DFT results

trigonal K₃AgMn₂Br₉ (No. 164) by r²SCAN+U+rVV10 → net spin moment 0.60 Bohr magnetons per atom
LiPd2Be15 (P-6m2), (20-21) surface by r²SCAN → surface energy per unit area 2.16 J m-2
cubic ZnO₂ by RS-DDH (remark: doubtful: the k-points may have missed a band edge, or a crossing of bands) → theoretical electronic band gap 5.16 eV; vs experiment: ZnO2 (Pa-3): band gap = 4.5 eV (nanostructure, optical measurement)
triclinic C₇H₁₂AgBrN₂O₇S (No. 2) by r²SCAN+rVV10 → C–Br nearest-neighbor distance 1.90 Å, Ag–N nearest-neighbor distance 2.15 Å
monoclinic Ge₃F₈ (No. 14) by r²SCAN+rVV10 and r²SCAN → Fröhlich electron-phonon coupling parameter for holes 9.37, averaged LO-phonon energy E_LO 44 meV
monoclinic Sc₆Te₃Se₂S (No. 12) by r²SCAN → DOS at the Fermi level (SOC included) 0.13 per eV per atom
orthorhombic TaMo₃ (No. 71) by EAM (force field) (remark: without LO-TO splitting) → ω_max(Γ) 260 cm⁻¹
TlSe-type In₀.₅Ga₀.₅Se by r²SCAN+rVV10 → bulk modulus 37 GPa
monoclinic AgZnGa (No. 12) by r²SCAN → bare Drude plasma energy 7.43 eV, unscreened plasma energy (minimum over polarisation directions) 6.95 eV, lowest plasmon energy 11.56 eV, −ε_1/ε_2 at 633 nm 0.96, opaque-surface solar absorptance α_sol 21 %, luminous transmittance of a 10 nm thick film 20 %
monoclinic K₃Cu₃Ta₂S₈ (No. 15) by HSE06 → theoretical minimum vertical gap between the valence and conduction bands 3.33 eV, theoretical band gap including spin-orbit coupling 3.17 eV, theoretical direct gap E_g,dir with spin-orbit coupling included 3.30 eV
hexagonal MoO₃ (No. 176) by r²SCAN → mean vibrational wavenumber of the Mo sublattice 274 cm⁻¹, mean vibrational wavenumber of the O sublattice 456 cm⁻¹
trigonal Co₂Zn₂Ge (No. 164) by r²SCAN → D_calc 7.89 g/cm^3
tetragonal ScMgPd₄Ga₂ (No. 123) by r²SCAN → spectral width of the indefinite-permittivity range 0.00 eV, average interband contribution to Im(ε) in the 800–2500 nm range 12
monoclinic Hg₂Te₂O₇ (No. 15) by r²SCAN → B/G 2.45, speed of longitudinal sound waves 3.98 km/s, transverse sound velocity 2.05 km/s, Debye-averaged speed of sound 2.29 km/s, Debye temperature 286 K, theoretical minimum κ_L 0.79 W/mK
Ni6CuAl (P4/mmm) by r²SCAN → Fermi-level DOS projected onto Ni 3d orbitals (per eV per Ni atom) 0.70, Fermi-level DOS projected onto Cu 3d orbitals (per eV per Cu atom) 0.28, Fermi-level DOS projected onto Al 3p orbitals (per eV per Al atom) 0.15
Sc3C2 (P-3m1) by HISS → D(E) averaged from about 0.2 eV below to about 0.2 eV above E_F 0.228 states/eV per atom